Simulation summary

SrIr2Ge2 (space group I4/mmm) was studied in r²SCAN, where its volume equals 19.0 Å³/atom.
AlB3N4 (space group P-4m2) was studied in GGA-PBEsol, where its volume equals 6.9 Å³/atom.
Experiment gives Ta (Im-3m) at ambient pressure a volume of 18.06 Å³/atom (diffraction). bcc Ta (at p = 4 GPa) was studied in r²SCAN, where its volume equals 17.8 Å³/atom.
AlBN2 (space group P-4m2) was studied in PET-OMAD-S (machine-learned potential), where its volume equals 8.1 Å³/atom.